Computed values

IrPt4Zn5 in #123 / DFT (r2SCAN) / shear modulus μ 67.1 GPa / modulus of elasticity 181 GPa / Poisson's coefficient ν 0.35 / density 15.4 g/cm3 / bulk modulus under hydrostatic loading 201 GPa / universal anisotropy factor AU 1.7
Mg9Sb2PN3 in #123 / DFT (r2SCAN) / shear modulus μ 72 GPa / modulus of elasticity 171 GPa
Sr2PtCu in #11 / DFT (r2SCAN) / shear modulus μ 22.3 GPa / modulus of elasticity 56.8 GPa / Poisson's coefficient ν 0.27 / density 6.65 g/cm3 / bulk modulus under hydrostatic loading 41.3 GPa / universal anisotropy factor AU 0.27
HfNiCuZn in #216 / DFT (r2SCAN) / shear modulus μ 39.9 GPa / modulus of elasticity 110 GPa / Poisson's coefficient ν 0.38 / density 10.9 g/cm3 / bulk modulus under hydrostatic loading 156 GPa / universal anisotropy factor AU 0.48
Y2GeP in Cmcm / DFT (r2SCAN) / shear modulus μ 57.3 GPa / modulus of elasticity 141 GPa / Poisson's coefficient ν 0.23 / density 5.08 g/cm3 / bulk modulus under hydrostatic loading 85.5 GPa / universal anisotropy factor AU 0.53
SrAgF6 in P-1 / DFT (r2SCAN) / shear modulus μ 24.1 GPa / modulus of elasticity 62.1 GPa / Poisson's coefficient ν 0.29 / density 4.93 g/cm3 / bulk modulus under hydrostatic loading 45.8 GPa / universal anisotropy factor AU 1.8
Cd2TeSe in I-42d / r²SCAN+rVV10 / shear modulus μ 14.0 GPa / modulus of elasticity 38.4 GPa / Poisson's coefficient ν 0.37 / density 5.71 g/cm3 / bulk modulus under hydrostatic loading 48.0 GPa / universal anisotropy factor AU 1.2
Sr2PtAu in #11 / DFT (r2SCAN) / shear modulus μ 23.9 GPa / modulus of elasticity 61.8 GPa / Poisson's coefficient ν 0.30 / density 8.48 g/cm3 / bulk modulus under hydrostatic loading 50.1 GPa / universal anisotropy factor AU 0.29
BaCuZn4 in C2/m / DFT (r2SCAN) / shear modulus μ 13.5 GPa / modulus of elasticity 36.7 GPa / Poisson's coefficient ν 0.35 / density 6.29 g/cm3 / bulk modulus under hydrostatic loading 34.8 GPa
TiPt2Zn in #59 / DFT (r2SCAN) / shear modulus μ 73 GPa / modulus of elasticity 197 GPa
CuMnPO4 in #63 / r²SCAN+U / shear modulus μ 49 GPa / modulus of elasticity 131 GPa
Ti8CN2 in #12 / DFT (r2SCAN) / shear modulus μ 81.9 GPa / modulus of elasticity 210 GPa / Poisson's coefficient ν 0.28 / density 4.69 g/cm3 / bulk modulus under hydrostatic loading 161 GPa
UP2O7 in #1 / r²SCAN+U / shear modulus μ 19.1 GPa / modulus of elasticity 49.9 GPa / Poisson's coefficient ν 0.31 / density 4.09 g/cm3 / bulk modulus under hydrostatic loading 40.3 GPa / universal anisotropy factor AU 1.6
Ti4Mn2Ga5 in #10 / DFT (r2SCAN) / shear modulus μ 50.6 GPa / modulus of elasticity 131 GPa / Poisson's coefficient ν 0.30 / density 6.30 g/cm3 / bulk modulus under hydrostatic loading 109 GPa
Ti3Ta3Mn6Ge5Si in #38 / DFT (r2SCAN) / shear modulus μ 90 GPa / modulus of elasticity 223 GPa
strontium pyroantimonate in #74 / DFT (r2SCAN) / shear modulus μ 88.9 GPa / modulus of elasticity 222 GPa / Poisson's coefficient ν 0.25 / density 5.87 g/cm3 / bulk modulus under hydrostatic loading 149 GPa / universal anisotropy factor AU 0.15
Pr3Cu3Sb4 in #220 / DFT (r2SCAN) / shear modulus μ 51.5 GPa / modulus of elasticity 126 GPa / Poisson's coefficient ν 0.23 / density 7.76 g/cm3 / bulk modulus under hydrostatic loading 77.1 GPa / universal anisotropy factor AU 0.00
NbNiPd2 in Pmmn / DFT (r2SCAN) / shear modulus μ 71.9 GPa / modulus of elasticity 194 GPa / Poisson's coefficient ν 0.35 / density 10.6 g/cm3 / bulk modulus under hydrostatic loading 215 GPa / universal anisotropy factor AU 0.62
La5InTe8 in #82 / r²SCAN+rVV10 / shear modulus μ 26.0 GPa / modulus of elasticity 66.6 GPa / Poisson's coefficient ν 0.28 / density 6.65 g/cm3 / bulk modulus under hydrostatic loading 50.1 GPa / universal anisotropy factor AU 0.45
BaGaAlO4 in #5 / DFT (r2SCAN) / shear modulus μ 38.8 GPa / modulus of elasticity 99.8 GPa / Poisson's coefficient ν 0.29 / density 4.60 g/cm3 / bulk modulus under hydrostatic loading 77.5 GPa / universal anisotropy factor AU 0.44
Mg15In4Al in P4/mmm / DFT (r2SCAN) / shear modulus μ 23.9 GPa / modulus of elasticity 61.0 GPa / Poisson's coefficient ν 0.28 / density 3.23 g/cm3 / bulk modulus under hydrostatic loading 45.5 GPa / universal anisotropy factor AU 0.06
PaPt2Al in #194 / DFT (r2SCAN) / shear modulus μ 60 GPa / modulus of elasticity 162 GPa
Ba4Mg3Ag in #123 / DFT (r2SCAN) / shear modulus μ 10.7 GPa / modulus of elasticity 26.8 GPa / Poisson's coefficient ν 0.26 / density 3.80 g/cm3 / bulk modulus under hydrostatic loading 18.2 GPa / universal anisotropy factor AU 0.72
Co3Sn2Se2 in #166 / DFT (r2SCAN) / shear modulus μ 52.7 GPa / modulus of elasticity 135 GPa / Poisson's coefficient ν 0.28 / density 8.22 g/cm3 / bulk modulus under hydrostatic loading 102 GPa / universal anisotropy factor AU 0.37
monoclinic MnSO3·3H2O / r²SCAN+U+rVV10 / shear modulus μ 20.6 GPa / modulus of elasticity 54.2 GPa / Poisson's coefficient ν 0.32 / density 2.51 g/cm3 / bulk modulus under hydrostatic loading 48.5 GPa / universal anisotropy factor AU 0.16 [measured: MnSO3(H2O)3 (gravegliaite, Pnma): density = 2.39 g/cm³ (single crystal, calculated from X-ray cell)]
C11H13N3O9Zn in #2 / r²SCAN+rVV10 / shear modulus μ 9.4 GPa / modulus of elasticity 24.7 GPa / Poisson's coefficient ν 0.32 / density 1.89 g/cm3 / bulk modulus under hydrostatic loading 16.0 GPa / universal anisotropy factor AU 5.4
Sc3Ag3Au2 in #189 / DFT (r2SCAN) / shear modulus μ 39.1 GPa / modulus of elasticity 103 GPa / Poisson's coefficient ν 0.32 / density 9.03 g/cm3 / bulk modulus under hydrostatic loading 94.3 GPa / universal anisotropy factor AU 0.15
CaY3Rh4 in P4/mmm / DFT (r2SCAN) / shear modulus μ 39.4 GPa / modulus of elasticity 105 GPa / Poisson's coefficient ν 0.33 / density 7.54 g/cm3 / bulk modulus under hydrostatic loading 106 GPa / universal anisotropy factor AU 0.02
MnPd6Pb in #166 / DFT (r2SCAN) / shear modulus μ 43 GPa / modulus of elasticity 119 GPa
zinc-blende ZnSe in F-43m / DFT (r2SCAN) / shear modulus μ 30 GPa / modulus of elasticity 78 GPa [measured: shear modulus = 29.1 GPa, Young's modulus = 75.4 GPa (polycrystal, ultrasonic pulse-echo overlap)]
Ti5Co6In in #65 / DFT (r2SCAN) / shear modulus μ 95.2 GPa / modulus of elasticity 238 GPa / Poisson's coefficient ν 0.25 / density 7.21 g/cm3 / bulk modulus under hydrostatic loading 161 GPa / universal anisotropy factor AU 0.02
Hf2ZrCo3 in #123 / DFT (r2SCAN) / shear modulus μ 78.3 GPa / modulus of elasticity 199 GPa / Poisson's coefficient ν 0.27 / density 10.7 g/cm3 / bulk modulus under hydrostatic loading 145 GPa / universal anisotropy factor AU 0.01